Simulation summary

Within HSE06 hybrid DFT, O-site N in amorphous tellurium-oxygen (33.3 at.% Te and 66.7 at.% O) (mean value for the sites sampled) (remark: this method failed its lab check; a learned potential made the glass) is found to have a U_eff = E(q+1) + E(q−1) − 2E(q) at q = 0 of -1.03 eV.
Hf4IrAu (P4/mmm, #123) was studied in r2SCAN meta-GGA, where its volume per atom equals 19.5 Å³/atom.
Within r2SCAN meta-GGA, MgSi (Cmcm, #63) is found to have a heat of formation of 0.00 eV per atom.
La2Ir5Ga4 (Fmmm, #69) was studied in r2SCAN meta-GGA, where its unsigned quadrupole coupling constant (QCC) of Ga equals 44.3 MHz and its highest ν_NQR(Ga) equals 23.6 MHz.
Within r2SCAN meta-GGA, Ni5PtCu4Ga2 (C2/m, #12) is found to have a mass per unit volume of 10.44 g/cm3, an average nearest-neighbor distance of 2.464 Å, a lattice parameter a of 7.468 Å, a b of 6.845 Å, a lattice constant c of 5.799 Å and an interaxial angle β in the conventional cell of 108.7 degrees.
Within r²SCAN+rVV10 with HSE06 band edges, In-site Fe in InAlTe3 (Cc, #9) is found to have a (0/−) thermodynamic transition level above the valence band edge of 0.62 eV and a (0/−) thermodynamic transition level below the conduction band edge of 0.98 eV.
Within r2SCAN meta-GGA, Sr2Au4Zn2Ga (I4/mmm, #139) is found to have a wavelength at the reflectance minimum of 500 nm and a reflectance at the dip minimum of 48 %.
Within r²SCAN+rVV10 with HSE06 band edges, a Se interstitial in BaB2Se4 (Cccm, #66) is found to have a N_unpaired (q = +2) of 0.00, a N_unpaired (q = 0) of 0.00 and a N_unpaired (q = -1) of 1.
Within HSE06 hybrid DFT, MgZnC (P42/mmc) is found to have a mass per unit volume of 4.575 g/cm3 and an average nearest-neighbor distance of 2.289 Å.
CaIn2Te4 (Cccm, #66) was studied in DD-r²SCANH, where its computed width of the largest electronic gap close to E_F equals 1.688 eV and its computed E_gap (HOMO-LUMO) equals 1.688 eV.
Within r²SCAN+rVV10, CsKNaSb (P-3m1, #164) is found to have a 1D u_rms(Cs) at 298 K of 0.170 Å, a 1D u_rms(K) at 298 K of 0.173 Å, a 1D u_rms(Na) at 298 K of 0.178 Å and a 1D u_rms(Sb) at 298 K of 0.137 Å.
Y2Cu(SO4)2(TeO3)2 (P-1, #2) was studied in r²SCAN and HSE06, where its static k value equals 9.3.
Within HSE06 hybrid DFT, Y3LuGa2B2 (Cm) is found to have a density of states within about 0.4 eV of the Fermi energy of 0.436 states/eV per atom and a maximum zone-centre vibrational frequency of the computational cell of 441.9 cm^-1.
Within r²SCAN+rVV10, Cs2UO2(NO3)4 (P2_1/c, #14) is found to have a magnetic moment per atom of 0.00 Bohr magnetons per atom.
Within HSE06 hybrid DFT, MgRuGa (Pmmm, #47) is found to have a density of states within about 0.2 eV of the Fermi energy of 0.321 states/eV per atom, a mean Fermi velocity ⟨v_F⟩ of 7.070 10⁵ m/s, a G_Hill of 56.43 GPa, a VRH Young's modulus of 144.5 GPa, a Poisson's ratio from the Hill-averaged bulk and shear moduli of 0.281 and a v_L (polycrystal) of 5.543 km/s.
MoO2F2 (Pmc2_1, #26) was studied in r²SCAN and r²SCAN+rVV10 (remark: signs depend on the cell's orientation), where its EO coefficient r33 equals 16.4 pm/V, its EO coefficient r13 equals 1.74 pm/V, its EO coefficient r23 equals -0.78 pm/V, its EO coefficient r51 equals 0.58 pm/V and its EO coefficient r42 equals -0.04 pm/V.
V5Ga2C3 (R-3m) was studied in r2SCAN meta-GGA, where its CIELAB lightness equals 75, its CIELAB a* (+ red, − green) equals 0.00, its CIE 1976 b* coordinate equals -1 and its colour coordinate C* (CIELAB) equals 1.
Within r2SCAN meta-GGA, Ca3Pt3Ga8 (Immm, #71) is found to have an electronic density of states N(E_F) with SO coupling of 0.31 per eV per atom.
Within r²SCAN+rVV10, Sb(0001)/ThO2(110) (remark: this method failed a lab check: a work of adhesion's change between two substrates) is found to have a separation work of 0.410 J/m², a W_ad (capped at 2γ_metal) of 0.406 J/m² and a Young's contact angle of 69.4 degrees.
CrHfSnO6 (P-31c, #163) was studied in r²SCAN+U, where its mean atomic spin moment of chromium including its induced spin density equals 2 μB.
Within r2SCAN meta-GGA, Mn6NiPdN2 (P4/mmm, #123) is found to have an average Bader charge of Mn of 0.85 e, an average Bader charge of Ni of -0.73 e, an average Bader charge of Pd of -1.07 e and an average Bader charge of N of -1.65 e.
CdZn2SeTe2 (P3m1) was studied in PET-MAD-S 1.6 (machine-learned potential), where its minimum optical phonon frequency ω_min at the Γ point (imaginary modes negative) equals 31.16 cm^-1, its directionally averaged lattice thermal conductivity κ_L at 300 K equals 4.430 W m-1 K-1, its in-plane (⊥ c) lattice thermal conductivity at 300 K equals 4.970 W m-1 K-1, its c-axis κ_lat at 300 K equals 3.351 W m-1 K-1 and its direction-averaged lattice contribution to the thermal conductivity at 300 K with every element isotopically pure equals 4.524 W m-1 K-1.
Within r2SCAN meta-GGA, Ag2PdCr2S6 (C2/m) (at 300 K) is found to have a κ_lat of 5.5 W m-1 K-1, a lattice thermal conductivity without isotope scattering of 5.6 W m-1 K-1, a polycrystalline lattice thermal conductivity (100 nm grain size) of 4.2 W m-1 K-1, a phonon thermal diffusivity D_ph of 3.0 mm²/s, a volumetric heat capacity at constant volume of 1.81 MJ/(m³ K) and an anharmonic linewidth/frequency (heat-capacity-weighted, %) of 2.9.
Y2Ni3AgSn4 (P-4m2, #115) was studied in r2SCAN meta-GGA, where its shear modulus equals 28.6 GPa, its E equals 78.5 GPa, its ν equals 0.37, its mass per unit volume equals 7.78 g/cm3 and its bulk modulus B equals 103 GPa.
Within r2SCAN meta-GGA, LiAuS (Fddd) is found to have a static k value of 10.0.
LiHSeO3 (P2_12_12_1, #19) was studied in HSE06 hybrid DFT, where its computed minimum direct energy gap equals 6.20 eV and its computed band gap with SOC equals 5.92 eV.
Within HISS, Ba2ScTiO6 (Fm-3m, #225) (fixed Ba2ScSnO6 cell) is found to have a computed energy band gap of 0.00 eV.
Within r2SCAN meta-GGA, ThRh (Cmcm, #63) is found to have an ε_1 at 633 nm of 2.8 and an Im(ε) at 633 nm of 25.
ZnS (P6_3mc, #186) ([1-100] axis strained uniaxially by +0.75%) was studied in Stillinger-Weber (force field), where its E_strained − E_unstrained equals 0.207 meV atom⁻¹ and its longitudinal stress in uniaxial tension (+) or compression (−) equals 0.446 GPa.
the Mo3Si/CdSe(10-10) contact was studied in r²SCAN with HSE06 band edges (remark: this method failed a lab check: a barrier's change between two contacts on one III–V crystal; this method failed a lab check: a barrier's change between two nitrides or other such compounds on Si or Ge), where its Schottky barrier to the conduction band equals -0.01 eV and its Schottky barrier to the valence band equals 1.43 eV.
Within PBE0, the P–vacancy complex (P_Si–V_Hf) in zircon-type HfSiO4 (remark: P_Si–v_Hf can rearrange into a lower defect) is found to have a (−/3−) thermodynamic transition level above the valence band edge of 2.28 eV.
Hf (R-3m, #166) was studied in r2SCAN meta-GGA, where its shear modulus equals 57.7 GPa, its E equals 147 GPa, its ν equals 0.28, its mass per unit volume equals 13.2 g/cm3, its bulk modulus B equals 110 GPa and its universal anisotropy index A^U equals 0.14. In experiments on Hf (P63/mmc), the shear modulus is 54.7 GPa (298 K, ultrasonic interferometry), the Young's modulus is 137.9 GPa and the bulk modulus is 109 GPa. In experiments on Hf (hcp, P63/mmc), the Poisson's ratio is 0.3 and the density is 13.3 g/cm³ (298 K).